DFT results

[DFT (r2SCAN)] Ag2AuPd6 (Fmmm): unscreened plasma energy of free electrons = 5.39 eV, least unscreened plasma energy over polarisations = 5.03 eV, lowest plasmon = 22.51 eV, plasmonic quality −ε1/ε2 at 633 nm = 0.61, sunlight absorbed by an opaque piece = 32 %, daylight through a 10 nm film = 27 %
[DFT (r2SCAN)] AgCs2H3 (C2/c): bulk modulus = 11 GPa
[GW (G0W0 from r²SCAN)] CdCu2S3SeSi (Cm): computed band gap = 1.60 eV
[DFT (r2SCAN)] VCoPd (C2/m): nearest neighbours (V–Co) = 2.40 Å, nearest neighbours (V–Pd) = 2.62 Å
[revTPSS] CdCsSe3Tb (Cmcm): formation energy = -1.43 eV per atom
[r²SCAN with spin–orbit coupling] S3SbTl3 (R3m), mobile holes (h⁺) (remark: The undoped crystal's own electrons and holes change the coefficient by 10 μV/K or more up to 10¹⁸ per cm³ at 900 K, and the second set's often at heavier doping and lower temperature too. Those values hang on the gap, and on giving electrons and holes the same relaxation time. r2SCAN usually makes a gap too narrow. HSE06 gives these bands a gap of 1.58 eV): highest power factor over relaxation time (300 K) = 17 ×10¹⁰ W/(m K² s), highest power factor over relaxation time (600 K) = 40 ×10¹⁰ W/(m K² s), highest power factor over relaxation time (900 K) = 54 ×10¹⁰ W/(m K² s)
[r²SCAN+rVV10] AcCl18Nb6 (R-3): effective density of valence states at 300 K = 2.4e+20 per cm³, distance to the next valence band of its spin = 1.03 eV, distance to the valence top of the other spin = 1.03 eV
[DFT (r2SCAN)] MgTi4GaC2 (P-6m2): electrons per atom (filled shells, C 2p) = 3.4, band centre from the Fermi level (filled shells, C 2p) = -3.45 eV
[DFT (r2SCAN)] InPt4Si3Y2 (P-4m2): elastic constant (C11) = 202 GPa, elastic constant (C12) = 94.7 GPa, elastic constant (C13) = 147 GPa, elastic constant (C33) = 204 GPa, elastic constant (C44) = 54.5 GPa, elastic constant (C66) = 20.7 GPa
[DFT (r2SCAN)] SrYPd2 (P4/mmm): bulk modulus = 61 GPa
[DFT (r2SCAN)] Y4Te4I (I4/m): net magnetic moment = 0.00 μB per atom
[DFT-PBEsol] AsGa2Mg4N8P (Pm): static dielectric constant = 9.3
[r²SCAN+rVV10] AuAl15Bi8As8 (C2): shear modulus = 25 GPa, Young's modulus = 65 GPa
[DFT (r2SCAN)] Mg2ZnIrO6 (R3): formation energy = -1.79 eV per atom
[r²SCAN+U] Mo8O23 (P2/c): volume = 14.4 Å³ per atom [experiment: volume = 14.21 Å³/atom (diffraction)]
[r²SCAN+rVV10] C28H26N4NiS4 (P-1): mean Bader charge (N) = -1.28 e, mean Bader charge (H) = 0.06 e, mean Bader charge (Ni) = 0.55 e, mean Bader charge (C) = 0.12 e, mean Bader charge (S) = -0.08 e
[hybrid DFT (HSE06)] BaO4Pu2 (Fd-3m): computed band gap = 1.16 eV
[DFT (r2SCAN)] ScMn2SiC (Cmcm): states at the Fermi level = 0.41 per eV per atom
[DFT (r2SCAN)] BaAu2SiSe4 (I222): volume = 27.9 Å³ per atom
[DFT (r2SCAN)] BGeRh3 (P4/mbm): interband ε2 (3 eV) = 15, interband ε2 (5 eV) = 11
[r²SCAN+U] CoLi2O8W2 (P-1): sizes of spin moments (with spin-orbit coupling, Co) = 2.61 μB
[hybrid DFT (HSE06)] low quartz (O2Si), complex of interstitial copper and silicon-site magnesium (remark: Mg_Si–Cu_i(+1) can rearrange into a lower defect; Mg_Si–Cu_i can rearrange into a lower defect): transition level above valence band (+2/+1) = 0.37 eV, transition level below conduction band (+2/+1) = 7.41 eV
[hybrid DFT (HSE06)] Ba4Ge2Se3Te5 (P1): computed band gap = 1.46 eV
[r²SCAN+rVV10] Te2Ti3 (I4/mmm): layer strain when freed = 0.0 %, layer spacing in the crystal = 8.88 Å, shortest contact between layers = 4.06 Å